Simulation summary

At the LDA level, MoAs2 [Cmc21] shows a density of states within about 0.4 eV of the Fermi level of 0.279 states/eV per atom.

According to GGA-PBEsol, La2Ni9Si [No. 65] has a density of states within about 0.4 eV of the Fermi level of 0.937 states/eV per atom.

At the GGA-PBEsol level, ordered YCo2Si0.5Ge0.5 [No. 38] (no spin) shows a density of states within about 0.4 eV of the Fermi level of 0.775 states/eV per atom and an energy relative to the ferromagnetic start of -0.04 meV per Co atom.

At the mBEEF level, a Cr atom occupying a Co lattice site (Cr(Co)) in FeCo2InN [No. 10] (1 in 12) shows a density of states within about 0.4 eV of the Fermi level of 0.405 states/eV per atom, a spin polarisation near the Fermi level of -42.93 %, a net spin moment of the cell of 28.11 μB and a largest spin moment on one atom of 3.118 μB.

According to HSE06, neutral N at an interstitial site (N(i)) in Ta2Ge [No. 140] (24-atom cell) has a density of states within about 0.4 eV of the Fermi level of 0.438 states/eV per atom.

According to GGA-PBEsol, ZrFe4P2 [No. 136] has a density of states within about 0.4 eV of the Fermi level of 1.096 states/eV per atom, a spin polarisation near the Fermi level of -2.89 % and a largest spin moment on one atom of 0.286 μB.

At the TASK level, monoclinic perovskite BiMnO3 [No. 15] (no spin) shows a density of states within about 0.4 eV of the Fermi level of 1.014 states/eV per atom.

At the GGA-PBEsol level, Co substituting for Al (next to 8 Al and 4 Ti) in TiAl2 [I41/amd] (1 in 16) shows a density of states within about 0.4 eV of the Fermi level of 0.541 states/eV per atom.

According to r²SCAN, Cu2PdCo4Ni [No. 123] has a density of states within about 0.4 eV of the Fermi level of 0.839 states/eV per atom, a spin polarisation near the Fermi level of -69.71 % and a largest spin moment on one atom of 2.015 μB.

At the r²SCAN+rVV10 level, C10H6Cl2AuI4N2 [No. 2] (-3% biaxial strain in the (001) plane, other dimensions held) shows a density of states within about 0.4 eV of the Fermi level of 0.113 states/eV per atom.

At the optB88-vdW level, a Sn atom occupying a Mg lattice site (Sn(Mg)) in MgRhSb [No. 216] (1 in 8) shows a density of states within about 0.4 eV of the Fermi level of 0.606 states/eV per atom.

According to GGA-PBEsol, neutral O at an interstitial site (O(i)) in NaIn3 [No. 221] (32-atom cell) has a density of states within about 0.4 eV of the Fermi level of 0.391 states/eV per atom.

According to rev-vdW-DF2, RuNiCu9Al [No. 156] has a density of states within about 0.4 eV of the Fermi level of 0.616 states/eV per atom.

According to r²SCAN, a Mo atom occupying a Cu lattice site (Mo(Cu)) in orthorhombic Cu2GeSe3 (10% Mo) has a density of states within about 0.4 eV of the Fermi level of 0.229 states/eV per atom.

According to r²SCAN, neutral Mn on the B site (Mn(B)) (next to 2 B, 2 Co, 4 Fe and 2 Mn) in MnFe6CoB4 [No. 35] (36-atom cell) (remark: doubtful) has a density of states within about 0.4 eV of the Fermi level of 0.517 states/eV per atom, a spin polarisation near the Fermi level of -30.87 %, a net spin moment of the cell of 50.72 μB and a largest spin moment on one atom of 2.707 μB.

At the HSE06 level, W2C [No. 140] shows a density of states within about 0.4 eV of the Fermi level of 0.372 states/eV per atom and a highest zone-centre vibration of the computed cell of 700.9 cm⁻¹.

According to HSE06, a N atom occupying an O lattice site (N(O)) (next to 1 Ti and 2 W) in HfWTi2O8 [No. 115] (6.25% N) (remark: doubtful: the cell isn't fully relaxed) has a density of states within about 0.4 eV of the Fermi level of 0.070 states/eV per atom.

According to mTASK, B6N5Sb [No. 8] has a density of states within about 0.4 eV of the Fermi level of 0.088 states/eV per atom.

According to GGA-PBEsol, Zr4HfMoN6 [No. 12] has a density of states within about 0.4 eV of the Fermi level of 0.327 states/eV per atom, a shear modulus (Hill average) of 73.14 GPa, a Young's modulus (Hill average) of 192.0 GPa, a Poisson's ratio (Hill average) of 0.312, a longitudinal speed of sound in a polycrystal of 5.922 km/s and a transverse speed of sound in a polycrystal of 3.093 km/s.

According to r²SCAN+rVV10, a neutral Fe vacancy in FePt6Cu [Fm-3m] (32-atom cell) (remark: not the ground state) has a density of states within about 0.4 eV of the Fermi level of 0.828 states/eV per atom, a spin polarisation near the Fermi level of -8.51 % and a largest spin moment on one atom of 3.531 μB.

At the HSE06 level, a Pb atom occupying an In lattice site (Pb(In)) in CaAuIn [No. 62] (25% Pb) shows a density of states within about 0.4 eV of the Fermi level of 0.376 states/eV per atom.

At the TM level, CrPt3 [P63/mmc] shows a density of states within about 0.4 eV of the Fermi level of 1.313 states/eV per atom, a spin polarisation near the Fermi level of 51.50 % and a largest spin moment on one atom of 2.645 μB. When CrPt3 (Pm-3m) is measured, the ordered moment is 2.88 μB (for Cr, polarized neutron diffraction).

At the r²SCAN level, Pt substituting for Au in Mg2Y3Au2AgIn [Cm] (1 in 6) shows a density of states within about 0.4 eV of the Fermi level of 0.626 states/eV per atom.

According to MS-B86bl, a Ru atom occupying a vanadium lattice site (Ru(V)) in rutile VO2 (12.5% Ru) (remark: doubtful) has a density of states within about 0.4 eV of the Fermi level of 0.379 states/eV per atom, a spin polarisation near the Fermi level of 94.10 %, a net spin moment of the cell of 5 μB and a largest spin moment on one atom of 1.143 μB.